compound	space group	functional	volume per atom [Å3/atom]	experiment
Ba<sub>2</sub>OTe	P4/nmm	r2SCAN+rVV10	31.7	volume 31.49 Å³/atom (200 K, diffraction)
FeNiGaAl	Pmmm	DFT (r2SCAN)	12.1	-